Simulation summary

compound & space group & case & method & result & experiment \\
\hline
WMoTe$_4$ & P$\bar{6}$m2, hexagonal & - & derived from a calculation of effective masses (r²SCAN on HSE06+D3's structure, without spin-orbit coupling) & mean hole mass within the layers in r2SCAN 1.05 mₑ & - \\
TlGeBr$_3$ & R$\bar{3}$, rhombohedral & window: 120 400 & DFT-PBE & strongest Raman line between 120 and 400 cm⁻¹ 185 cm⁻¹; scattering efficiency of the strongest Raman line between 120 and 400 cm⁻¹ 1042.1 10⁻⁹ per cm and steradian; scattering efficiency of all the Raman lines between 120 and 400 cm⁻¹, longitudinal ones aside 1574.9 10⁻⁹ per cm and steradian; share of the strongest Raman line between 120 and 400 cm⁻¹ in the area of all above 50 cm⁻¹, longitudinal ones aside 20 %; highest vibration at Γ, without the longitudinal shift 204 cm⁻¹ & - \\
CaZn$_2$Ga$_2$ & I4/mmm, tetragonal & - & DFT-PBEsol & density 5.59 g/cm³; states at Fermi level 0.33 per eV per atom & - \\
KTiSe$_2$ & R$\bar{3}$m, rhombohedral & - & DFT-PBEsol & calculated band gap 0.00 eV & - \\
ThPdSn & F$\bar{4}$3m, cubic & - & DFT-r2SCAN & volume 26.0 Å³/atom & - \\
NaCl-type CaTe & - & - & LAK & volume 33.5 Å³/atom & volume = 31.93 Å³/atom (diffraction) \\
MgGa$_2$GeN$_4$ & I$\bar{4}$, tetragonal & - & DFT-PBEsol & static permittivity 9.9 & - \\
Rb$_2$AgBSe$_4$ & Cm, monoclinic & - & DFT-HSE06 & calculated least direct gap 2.10 eV & - \\